{"formula": "URu2Si2 (body-centred tetragonal, I4/mmm, 10 atoms per cell)", "source": "experimental", "volume of the unit cell [Å³]": 163}
{"formula": "Na4Si23 (Pm-3n, 54 atoms per cell, diffraction)", "source": "experimental", "volume of the unit cell [Å³]": 1060}
{"formula": "Gd (9R, R-3m, hexagonal axes, 9 atoms per cell, 298 K)", "source": "experimental", "volume of the unit cell [Å³]": 294}
{"formula": "Yb3Fe5O12 (garnet, Ia-3d, 160 atoms per cell, 298 K)", "source": "experimental", "volume of the unit cell [Å³]": 1860}
{"formula": "CaSi2NiO6 (C2/c, 40 atoms per cell, diffraction)", "source": "experimental", "volume of the unit cell [Å³]": 436}
{"formula": "SnAu (P63/mmc, Z = 2, diffraction)", "source": "experimental", "volume of the unit cell [Å³]": 89}
{"formula": "Zn11Co2 (I-43m, 52 atoms per cell, 296 K, diffraction)", "source": "experimental", "volume of the unit cell [Å³]": 721}
{"formula": "HfGa3 (I4/mmm, Z = 2, diffraction)", "source": "experimental", "volume of the unit cell [Å³]": 136}